{"compound": "tetragonal Mg1 O2 Zn1", "space_group": "P-4m2, No. 115", "system": "at 8 GPa", "method": "HSE06@PBE", "theoretical minimum direct energy gap [eV]": 3.963, "expt.": "Mg1 O2 Zn1 (alloy, P63mc): band gap 4.5 eV (film)"}
{"compound": "tetragonal Al1 N2 Sc1", "space_group": "P-4m2, No. 115", "method": "LDA", "theoretical minimum direct energy gap [eV]": 2.831}
{"compound": "rhombohedral Mg1 N2 Si1", "space_group": "R-3m, No. 166", "method": "HSE06@PBE", "theoretical minimum direct energy gap [eV]": 6.651, "expt.": "Mg1 N2 Si1 (Pna21): smallest direct gap 6.35 eV (film, optical transmittance)"}
{"compound": "tetragonal Cd1 S2 Zn1", "space_group": "P-4m2, No. 115", "method": "GW (G0W0@PBE)", "theoretical minimum direct energy gap [eV]": 2.522}
{"compound": "monoclinic As1 Ga1 In4 P4", "space_group": "Cm, No. 8", "system": "biaxially strained by -2% in the (001) plane", "method": "HSE06@PBE", "remark": "doubtful: the k-mesh, or the interpolation on it, may be too coarse", "theoretical minimum direct energy gap [eV]": 1.215}
{"compound": "rock-salt CaO", "space_group": "Fm-3m", "system": "+3% uniaxial strain along [001]", "method": "rSCAN", "theoretical minimum direct energy gap [eV]": 4.552, "expt.": "unstrained CaO (NaCl structure, Fm-3m): smallest direct gap 6.88 eV (2 K, at X)"}
{"compound": "trigonal Ga1 H1 Si1 Sr1", "space_group": "P3m1, No. 156", "method": "HSE06", "theoretical minimum direct energy gap [eV]": 1.724}
{"compound": "orthorhombic Al2 B1 Ga1 N4", "space_group": "Pmm2, No. 25", "method": "HSE06@PBE", "theoretical minimum direct energy gap [eV]": 3.563}
{"compound": "tetragonal As1 Ga1 In2 P2", "space_group": "I-4m2, No. 119", "method": "PBEsol", "theoretical minimum direct energy gap [eV]": 0.381}
{"compound": "tetragonal Al5 As3 P2", "space_group": "I-4m2, No. 119", "system": "+2% [100] uniaxial strain", "method": "HSE06", "theoretical minimum direct energy gap [eV]": 2.158}
{"compound": "hexagonal CdTe", "system": "at 3 GPa", "method": "mBJ", "theoretical minimum direct energy gap [eV]": 1.952, "expt.": "CdTe (P63mc): band gap 1.47 eV (film, UV-Vis absorption)"}
{"compound": "cubic Ni1 Si1 Ti1", "space_group": "F-43m, No. 216", "system": "at 10 GPa", "method": "GW (G0W0@PBE)", "theoretical minimum direct energy gap [eV]": 2.139}